DFT results

crystal & symmetry & system & method & remark & volume [Å³ per atom] & lab value \\
\hline
hexagonal Ru$_{3}$Sc$_{3}$GeAs$_{2}$ & P$\bar{6}$2m & - & r2SCAN & - & 16.1 & - \\
orthorhombic Bi$_{3}$Zn$_{4}$Ba$_{2}$P & C222 & biaxial ε$_{∥}$ = +1.5%, (001) plane & SOGGA & - & 25.5 & - \\
monoclinic Zn$_{3}$Ag$_{2}$La$_{2}$ & C2/m & - & r2SCAN & - & 21.9 & - \\
monoclinic Bi$_{2}$Au$_{2}$Pd$_{3}$ & C2/m & - & r2SCAN & - & 19.3 & - \\
tetragonal Al$_{4}$GaN$_{5}$ & I$\bar{4}$ & at 2.5 GPa & PBEsol & - & 10.5 & - \\
orthorhombic Al$_{4}$CuIrBa$_{2}$ & Amm2 & biaxial ε$_{∥}$ = +1.2%, (100) plane & r2SCAN & - & 24.3 & - \\
tetragonal Al$_{2}$NbTi & P4/mmm & - & PET-OMat-S (machine-learned potential) & - & 16.5 & - \\
PdAuGa & P-62m & - & r2SCAN & - & 15.8 & - \\
triclinic C$_{20}$H$_{20}$F$_{6}$O$_{4}$PS$_{12}$ & P$\bar{1}$ & at 1.5 GPa & rVV10 & - & 10.9 & C20H20F6O4PS12 (P-1) at ambient pressure: volume = 12.20 Å³/atom (293 K, diffraction) \\
hexagonal Al$_{2}$ScN$_{3}$ & P$\bar{6}$m2 & uniaxial strain ∥ [1$\bar{1}$00]: +0.75% & MACE-MPA-0 (machine-learned potential) & - & 11.1 & - \\
tetragonal ZrY$_{4}$N$_{5}$ & I4/m & - & PBEsol & - & 13.7 & - \\
trigonal MnAgTeO$_{6}$ & P$\bar{3}$1c & - & r2SCAN & - & 11.7 & - \\
trigonal SnTiZrS$_{6}$ & P3m1 & - & r2SCAN+rVV10 & - & 21.7 & - \\
orthorhombic AlRuTaTi & Pmmm & - & LDA & doubtful: it relaxed to a cell whose proportions differ from the given one's by over 8% & 14.8 & - \\
HfMoCu & P4/nmm & - & HSE06 & - & 16.2 & - \\
orthorhombic CuSe$_{3}$Br & Pmna & - & LDA & - & 23.1 & volume = 24.80 Å³/atom (diffraction) \\
monoclinic InTl$_{2}$Cs$_{3}$O$_{6}$ & C2/m & - & PBEsol & - & 17.5 & - \\
tetragonal Tl$_{4}$NaF$_{12}$ & I4/mmm & - & r2SCAN & - & 17.7 & - \\
orthorhombic HgMg$_{4}$SeTe$_{4}$ & Imm2 & - & vdW-DF-cx & - & 32.6 & - \\
tetragonal TcCs$_{2}$OBr$_{5}$ & I4mm & - & r2SCAN+rVV10 & - & 32.3 & - \\
Ca6Au5In & Cmmm & - & r2SCAN & - & 24.2 & - \\
triclinic SnC$_{5}$ONH$_{4}$SCl & P$\bar{1}$ & - & r2SCAN+rVV10 & - & 13.5 & volume = 13.88 Å³/atom (150 K, diffraction) \\
triclinic Al$_{3}$AuFe$_{3}$Cs$_{4}$H$_{18}$ & P$\bar{1}$ & - & r2SCAN+rVV10 & - & 15.4 & - \\
AgZn2GaO4 & I-42m & - & r2SCAN & - & 12.6 & - \\
orthorhombic Al$_{3}$Ni$_{2}$CoZrHf$_{2}$ & Amm2 & - & SevenNet-0 (machine-learned potential) & - & 15.7 & - \\
tetragonal NpBa$_{2}$Se$_{2}$S$_{2}$ & I4/mmm & - & r2SCAN+rVV10 & - & 31.6 & - \\
AlAsGeSe & P3m1 & - & rVV10 & - & 25.4 & - \\
tetragonal VTi$_{2}$Zr & P4/mmm & - & MACE-MPA-0 (machine-learned potential) & - & 17.5 & - \\
orthorhombic Mo$_{2}$BaO$_{4}$ & Cmcm & - & r2SCAN & - & 12.5 & - \\
tetragonal Al$_{4}$Hg$_{3}$InZn$_{4}$ & I4mm & - & PBEsol & - & 18.5 & - \\
orthorhombic VBiO$_{4}$ & Ama2 & - & r2SCAN & - & 17.9 & VBiO4 (Pbcn): volume = 13.51 Å³/atom (diffraction) \\
cubic Al$_{2}$La$_{6}$NO & Fm$\bar{3}$m & - & LDA & - & 24.4 & - \\